triuranium silicide (I4/mmm, #139), initial space group Fmmm, No. 69 | r2SCAN | mean atomic volume 18.9 Å³ per atom [measured: U3Si (Pm-3m): volume = 20.52 Å³/atom (diffraction)]
Ga2Sn2Bi (I4/mmm, #139), neutral missing Bi atom (v_Bi), relative to the pure elements, supercell of 25 atoms | PBEsol | E_f 0.32 eV
CaTb2Te4 (P2/m, #10) | r²SCAN+rVV10 (remark: 4f levels left out) | theoretical direct band gap 0.81 eV | theoretical band gap with SOC 0.51 eV | theoretical spin-orbit-corrected direct band-gap energy 0.51 eV
VNCl4 (P-1) | r²SCAN+U+rVV10 | EFG Vzz (V) -10.3 ×10²¹ V/m² | EFG asymmetry parameter η at the V site 0.15 | magnitude of the V quadrupole coupling constant 12.9 MHz | max. NQR freq. (V) 2.77 MHz | EFG Vzz (N) 4.66 ×10²¹ V/m² | EFG asymmetry parameter η at the N site 0.17
InGaBi (P21/m, #11) | r²SCAN+rVV10 | electronic density of states at the Fermi level N(EF) 0.42 per eV per atom
ZnGa4Bi (C2/m, #12) | r2SCAN | electronic density of states N(EF) with SO coupling 0.22 per eV per atom
VCr3Al2C2 (P3m1, #156) | r2SCAN | rigidity modulus 133 GPa | Young's modulus 311 GPa | Poisson coefficient 0.17 | D_calc 5.16 g cm⁻³ | hydrostatic bulk modulus 158 GPa | elastic anisotropy (universal index) 0.01
CuMg2V2O8 (P21/c, #14) | r2SCAN (remark: without LO-TO splitting) | highest-frequency Γ mode without LO–TO splitting 921 cm-1